{"formula": "Au3Zn", "sg": "I41/acd", "xc": "DFT (r2SCAN)", "incompressibility [GPa]": 144}
{"formula": "CaMgCuGa", "sg": "C2/m", "xc": "DFT (r2SCAN)", "incompressibility [GPa]": 49}
{"formula": "La₂Ir₄SnSi₃", "sg": "P-4m2", "xc": "DFT (r2SCAN)", "incompressibility [GPa]": 169}
{"formula": "BiGaIr₂S₆", "sg": "P2₁/m", "xc": "DFT (r2SCAN)", "incompressibility [GPa]": 63}
{"formula": "Zn₃MnSe₄", "sg": "I-42m", "xc": "DFT (r2SCAN)", "incompressibility [GPa]": 62}
{"formula": "In₂AlN₃", "sg": "Cmc2₁", "xc": "DFT (r2SCAN)", "incompressibility [GPa]": 162}
{"formula": "InNb₃O₉", "sg": "P2₁", "xc": "DFT (r2SCAN)", "incompressibility [GPa]": 92}
{"formula": "La₄ZnSi₃", "sg": "Pmm2", "xc": "DFT (r2SCAN)", "incompressibility [GPa]": 62}
{"formula": "CsCl-type DyCd", "xc": "DFT (r2SCAN)", "incompressibility [GPa]": 63}
{"formula": "SrGa₂S₄", "sg": "I422", "xc": "DFT (r2SCAN)", "incompressibility [GPa]": 39}
{"formula": "L12 TiAl₃", "sg": "Pm-3m", "xc": "DFT (LDA)", "incompressibility [GPa]": 118, "lab value": "TiAl3 (I4/mmm): bulk modulus = 97 GPa (ultrasonic pulse echo)"}
{"formula": "Mn₃Ni₉Ga₄", "sg": "P4/mmm", "xc": "DFT (r2SCAN)", "incompressibility [GPa]": 175}
{"formula": "Cs₂W₃O₉(TeO₃)", "sg": "P6₃", "xc": "revPBE+D3", "incompressibility [GPa]": 49}
{"formula": "IrNi", "sg": "Pmmn", "xc": "hybrid DFT (HSE06)", "incompressibility [GPa]": 291}
{"formula": "MgAs2O4", "sg": "P42/mbc", "xc": "DFT (r2SCAN)", "incompressibility [GPa]": 63}
{"formula": "MgTiPtZn", "sg": "F-43m", "xc": "DFT (r2SCAN)", "incompressibility [GPa]": 133}